Simulation summary

CaMg₂S₃ (space group P-3m1), neutral Mg interstitial, supercell of 24 atoms; TASK (remark: doubtful: the moment doesn't fit the electron count, so bands are partly filled on this k-mesh); theoretical largest gap near EF 2.805 eV; theoretical ε(lowest unoccupied) − ε(highest occupied) 0.000 eV
Y₂ScAlO₆ (space group C2/m), Cl-for-O substitution (3-fold site), 1/36 substitution; GW (G0W0@r2SCAN); theoretical largest gap near EF 4.137 eV; theoretical ε(lowest unoccupied) − ε(highest occupied) 1.806 eV
Sb2Se3, sheet; DFT-LDA; theoretical largest gap near EF 0.979 eV; theoretical ε(lowest unoccupied) − ε(highest occupied) 0.979 eV
Zn₂PBr (space group I-42d), Sb-for-P substitution, 1/10 substitution; r2SCAN meta-GGA; theoretical largest gap near EF 2.113 eV; theoretical ε(lowest unoccupied) − ε(highest occupied) 2.113 eV
Sc₂MnS₄ (space group I4₁/amd); DFT-LDA (remark: not the ground state); theoretical largest gap near EF 0.219 eV; theoretical ε(lowest unoccupied) − ε(highest occupied) 0.219 eV
Bi3Sb3S4Te5 (space group P1), Pb substituting for Bi (next to 3 S and 3 Te), 1 in 6; HSE06+D3(BJ); theoretical largest gap near EF 0.738 eV; theoretical ε(lowest unoccupied) − ε(highest occupied) 0.000 eV
KAuSe₂ (space group P4/mbm); TASK; theoretical largest gap near EF 1.306 eV; theoretical ε(lowest unoccupied) − ε(highest occupied) 1.306 eV
Na3InCl6 (space group R-3); DD-r2SCANH; theoretical largest gap near EF 7.112 eV; theoretical ε(lowest unoccupied) − ε(highest occupied) 7.112 eV
In₄Al₂P₅As (space group Cm), neutral In-site vacancy (site 2 of 4), supercell of 48 atoms; DFT (PBEsol); theoretical largest gap near EF 0.979 eV; theoretical ε(lowest unoccupied) − ε(highest occupied) 0.000 eV
In2B25P27 (space group Imm2), close pair; r2SCAN meta-GGA; theoretical largest gap near EF 0.539 eV; theoretical ε(lowest unoccupied) − ε(highest occupied) 0.539 eV
K₂ZrF₆ (space group C2/c); revM06; theoretical largest gap near EF 10.43 eV; theoretical ε(lowest unoccupied) − ε(highest occupied) 10.43 eV
NbSeI₃ (space group C2/c), Sb-for-Se substitution, 1/8 substitution; rVV10 (remark: doubtful: it relaxed to a cell whose proportions differ from the given one's by over 8%); theoretical largest gap near EF 0.201 eV; theoretical ε(lowest unoccupied) − ε(highest occupied) 0.201 eV
MgLuAlO₄ (space group R3m), neutral O-site vacancy (next to 1 Al), supercell of 28 atoms; HISS (remark: doubtful); theoretical largest gap near EF 3.251 eV
Sb₂S₂Se (space group C2/m), As-for-S substitution (3-fold site), 1/12 substitution; HSE06+D3(BJ); theoretical largest gap near EF 1.172 eV; theoretical ε(lowest unoccupied) − ε(highest occupied) 0.000 eV; vs measured: Sb2S2Se (alloy, Pnma): band gap 1.42 eV (film, optical transmission)
In₃Ga₃Al₂P₈ (space group Pm); r2SCAN meta-GGA; theoretical largest gap near EF 1.431 eV; theoretical ε(lowest unoccupied) − ε(highest occupied) 1.431 eV
β-ZnMoO₄; HSE06 hybrid DFT; theoretical largest gap near EF 3.556 eV; theoretical ε(lowest unoccupied) − ε(highest occupied) 3.556 eV; vs measured: band gap 3.17 eV (powder, diffuse reflectance)